crystal & symmetry & case & functional & calculated band gap [eV] & expt. \\
\hline
Ge2 Hf1 N8 Si3 & Pm & - & HSE06@PBE & 3.98 & - \\
Ruddlesden–Popper KLaTiO$_{4}$ & - & - & HSE06 hybrid DFT & 4.12 & band gap = 4.09 eV (powder) \\
Mo2 Nb1 Te8 Ti1 & Pmm2 & - & r2SCAN+rVV10 & 0.00 & - \\
Bi2 Hg1 Sn1 & P4/mmm & - & HSE06 hybrid DFT & 0.00 & - \\
Rb2 S7 Sb4 & P$\bar{1}$ & - & HSE06 with spin-orbit coupling & 2.71 & - \\
Ge1 Mg1 N2 & R3m & biaxially strained by +2% in the (10$\bar{1}$0) plane & r2SCAN meta-GGA & 0.43 & Ge1 Mg1 N2 (Pna21): band gap = 4.28 eV (film, optical transmittance) \\
PdIn2 & Fm-3m & - & HSE06 hybrid DFT & 0.00 & - \\
Ba1 Ga2 Pt2 & - & slab cut parallel to the (100) plane, thickness of about 9 Å, with substitution of the outermost Ga by In & HSE06 hybrid DFT & 0.00 & - \\